First-principles data

formula & space group & case & functional & calculated bandgap [eV] & observed \\
\hline
2H-SnS2 & P-3m1 & -1% equibiaxial strain in (0001) & PBE0@PBE & 2.8 & unstrained SnS2 (CdI2 type, P-3m1): band gap = 2.22 eV (single crystal, 300 K, indirect, allowed transitions, optical absorption) \\
Fe1 Se4 V2 & Cm & - & HSE06 & 0.7 & - \\
Al2 Ga2 S2 Se1 Te1 & - & free-standing 2D crystal & HSE06@PBE & 2.1 & - \\
K1 Te3 Tl1 & C2/c & - & HSE06 & 1.2 & - \\
Al2 Pt1 Rh1 & P4/mmm & - & PBE & 0.0 & - \\
Cu1 Te2 & Pa-3 & - & HSE06 & 0.0 & band gap = 0 eV (a metal, no gap) \\
BiCdO2I & Cmcm & - & G0W0 with spin-orbit coupling & 2.7 & BiCdO2I (alloy, I4/mmm): band gap = 2.52 eV (nanostructure, optical absorption edge) \\
Be1 S2 Zn1 & R3m & - & LDA & 2.6 & - \\